DFT results

According to DFT-r2SCAN, orthorhombic AsCu₃S₄ (at 300 K) has a lattice thermal conductivity of 4.7 W m⁻¹ K⁻¹, an isotopically pure lattice thermal conductivity of 4.7 W m⁻¹ K⁻¹, a κ_lat (grain size 100 nm) of 2.4 W m⁻¹ K⁻¹, a lattice contribution to the thermal diffusivity of 2.2 mm²/s, a volumetric heat capacity at constant volume of 2.09 MJ/(m³ K) and a specific-heat-weighted anharmonic phonon linewidth in percent of frequency of 3.5. When it is measured, the thermal conductivity is 3.02 W/(m K) (300 K).
According to DFT-r2SCAN, triclinic CO₇SiYb₂ (space group P-1) has a largest on-site spin moment (sphere-integrated) of 0.95 Bohr magnetons.
According to r2SCAN+U, the O 1s core level of rhombohedral Nb₃O₆Ti (space group R-3) has an electron binding energy with the valence band edge E_v taken as zero of 530.33 eV.
According to r2SCAN+U, Co2V2O7 (space group P21/c) has a valence-band separation E_v1 − E_v2 within the VBM spin channel of 0.00 eV.
According to r2SCAN+rVV10, monoclinic Cl₆CsRb₂Y (space group P2₁/c) has a theoretical E_gap of 5.78 eV.
At the r2SCAN+rVV10 level, monoclinic CClF₃O₃S (space group P2₁/c) shows a formation energy from the elements of -1.43 eV atom⁻¹.
According to revTPSS, tetragonal Co₄GaMn₂Sc (space group P4/mmm) (remark: the magnetic order is undecided) has a largest local moment of 2.84 Bohr magnetons, a μ_0M of 1.02 T and an absolute DOS spin polarization at E_F of 39 %.
According to PET-MAD-S 1.6 (machine-learned potential), orthorhombic AlAs₃Ga₃N (space group Amm2) (remark: without LO-TO splitting) has a highest optical phonon frequency at Γ of 483 1/cm.
At the r2SCAN+rVV10 level, a-Nb₂₂.₄La₆.₁Si₂.₁O₆₉.₄ (remark: a learned potential made the glass) shows a 300 K min. thermal conductivity (Cahill-Pohl) of 0.79 W m⁻¹ K⁻¹, a Cahill–Pohl κ_min(T → ∞) of 0.86 W m⁻¹ K⁻¹, a longitudinal sound speed c_L of 4.42 km/s and a v_T of 2.36 km/s.
According to DFT-r2SCAN, rhombohedral La₂Pt₉Sr (space group R-3m) has a (ρλ)_max (worst transport axis) of 35.1 ×10⁻¹⁶ Ω m².
At the r2SCAN with the coupling to phonons level, orthorhombic Ba₂Ga₃Zn₅ (space group Amm2) (spin-orbit: if heavy) shows a linear specific heat coefficient γ_el (r2SCAN, incl. any SOC correction) of 14.31 mJ/(mol K²).
At the r2SCAN+rVV10 level, tetragonal AsBi₅Sr₈ (space group I-4) shows a formation energy from the elements of -1.13 eV atom⁻¹.